Calculated properties

[r2SCAN] ordered Zr0.5Ti0.5In0.5Al0.5 (P4mm): E_hull = 46 meV/atom, cohesive energy per atom = 4.48 eV per atom, total density of states (TDOS) at E_F = 0.72 per eV per atom, Sommerfeld parameter γ from the bare DOS at E_F = 3.38 mJ/(mol K²), volumetric mass density = 6.13 g/cm^3
[PBEsol+DMFT] NbBSe (R-3m), 2D slab, 1L: linear specific heat coefficient γ = 1.659 mJ/(mol K²)
[r2SCAN] Ni2In3 with aluminum occupying 4 out of 12 indium sites: excess volume relative to the pure elements = -9.91 %, formation energy = -0.345 eV/atom, energy relative to the lowest-energy decomposition products = 0.044 eV/atom
[r2SCAN] LaSc2Ni9 (R-3m): E_hull = 0.0 meV/atom, cohesive energy per atom = 4.86 eV per atom, total density of states (TDOS) at E_F = 0.83 per eV per atom, Sommerfeld parameter γ from the bare DOS at E_F = 23.5 mJ/(mol K²), volumetric mass density = 7.70 g/cm^3
[r2SCAN] SrMn7N10 (Pc): E_hull = 276 meV/atom, cohesive energy per atom = 4.32 eV per atom, total density of states (TDOS) at E_F = 0.17 per eV per atom, Sommerfeld parameter γ from the bare DOS at E_F = 7.2 mJ/(mol K²), volumetric mass density = 4.20 g/cm^3
[r2SCAN] Sc2AlSi2 (Immm): E_hull = 11 meV/atom, cohesive energy per atom = 4.92 eV per atom, total density of states (TDOS) at E_F = 0.47 per eV per atom, Sommerfeld parameter γ from the bare DOS at E_F = 5.55 mJ/(mol K²), volumetric mass density = 3.29 g/cm^3
[PBEsol+DMFT] Pd5AuIn4 (P4/mmm), (100)-plane biaxial strain: +1%: linear specific heat coefficient γ = 8.20 mJ/(mol K²)
[r2SCAN+rVV10] a-Ga–Ge–Se (19 at.% Ga, 28 at.% Ge and 53 at.% Se) (remark: a learned potential made the glass): phonon entropy S_ph (T = 300 K) = 4.69 k_B per atom, zero-point energy (ZPE) = 27.2 meV/atom
[PBEsol+DMFT] VMo2P3 (R32): linear specific heat coefficient γ = 10.596 mJ/(mol K²)
[r2SCAN] EuHBr (P4/nmm): 50 K vibrational entropy = 16.5 J/(mol K), 100 K vibrational entropy = 42.0 J/(mol K), 200 K vibrational entropy = 74.1 J/(mol K), 298 K vibrational entropy = 95.1 J/(mol K), 600 K vibrational entropy = 138.6 J/(mol K), 1000 K vibrational entropy = 174.0 J/(mol K)
[PET-MAD, harmonic, on a structure that the potential relaxed and DFT didn't] NiSn2Te3 (P63/mmc): upper-to-lower edge frequency ratio of the lowest phonon band gap (machine-learning potential, 1 if no gap) = 1.09, zero-point vibrational energy (ZPVE) from a machine-learning interatomic potential = 21.4 meV/atom, vibrational contribution to the entropy at T = 298 K (ML potential) = 265.2 J/(mol K)
[r2SCAN] TiVInC (P-3m1): E_hull = 5 meV/atom, cohesive energy per atom = 5.45 eV per atom, total density of states (TDOS) at E_F = 0.50 per eV per atom, Sommerfeld parameter γ from the bare DOS at E_F = 4.76 mJ/(mol K²), volumetric mass density = 6.62 g/cm^3
[PET-OMAD-S (machine-learned potential)] SrCaMgAsSb (Cmc21): lowest zone-centre optic mode frequency (negative when imaginary) = 58.22 1/cm, direction-averaged CLTE at room temperature = 16.86 ×10⁻⁶ K⁻¹, overall Grueneisen parameter (T = 300 K) = 1.340, constant-pressure heat capacity at room temperature = 121.45 J/(mol K), entropy at 298.15 K = 187.05 J/(mol K)
[r2SCAN] CaMg3Zn3 (P63/m): E_hull = 65 meV/atom, cohesive energy per atom = 1.78 eV per atom, total density of states (TDOS) at E_F = 0.42 per eV per atom, Sommerfeld parameter γ from the bare DOS at E_F = 7.00 mJ/(mol K²), volumetric mass density = 3.58 g/cm^3
[r2SCAN] SrHfZrIr2 (I-4m2): E_hull = 57 meV/atom, cohesive energy per atom = 6.39 eV per atom, total density of states (TDOS) at E_F = 0.72 per eV per atom, Sommerfeld parameter γ from the bare DOS at E_F = 8.50 mJ/(mol K²), volumetric mass density = 10.76 g/cm^3, spin-orbit-corrected formation energy per atom = -0.772 eV per atom
[r2SCAN+U] braunite (Mn7SiO12): isochoric heat capacity C_V at T = 50 K = 36 J/(mol K), isochoric heat capacity C_V at T = 100 K = 130 J/(mol K), isochoric heat capacity C_V at T = 200 K = 286 J/(mol K), isochoric heat capacity C_V at T = 298 K = 370 J/(mol K), isochoric heat capacity C_V at T = 600 K = 458 J/(mol K), isochoric heat capacity C_V at T = 1000 K = 482 J/(mol K); vs observed: heat capacity 380.2 J/(mol K) (braunite, powder, 298 K, adiabatic calorimetry)